r²SCAN+D4 predicts that SbO₂H (space group P2₁) has a calculated bandgap energy of 3.57 eV.
HSE06 gives Na2CaSiO4 (space group I-4) a calculated bandgap energy of 5.23 eV.
r²SCAN+U gives CuNiV2O6 (space group P1) a calculated bandgap energy of 0.36 eV.
PBE predicts that In₂Ag (space group P6/mmm) has a calculated bandgap energy of 0.00 eV. In experiments on In2Ag (C16, I4/mcm), the band gap is 0 eV (a metal, no gap).
GW (G0W0 from PBE) gives TiZrO₄ (space group Pc) (-3.6% biaxial strain in the (010) plane) a calculated bandgap energy of 4.34 eV. When unstrained TiZrO4 (alloy, Pbcn) is measured, the band gap is 3.65 eV (diffuse reflectance at room temperature).
PBEsol gives Cd₃SeTe₂ (space group Cm) (+1% uniaxial strain along [001], other dimensions held) a calculated bandgap energy of 0.43 eV.
DD-r²SCANH with spin-orbit coupling predicts that KCu2TaSe4 (space group Ama2) has a calculated bandgap energy of 2.90 eV.
PBEsol predicts that Zn₂MgO₃ (space group I4/mmm) (-1.5% uniaxial strain along [001]) has a calculated bandgap energy of 1.63 eV. Measurements on Zn2MgO3 (alloy, P63mc) find a band gap of 3.99 eV (film, optical transmission).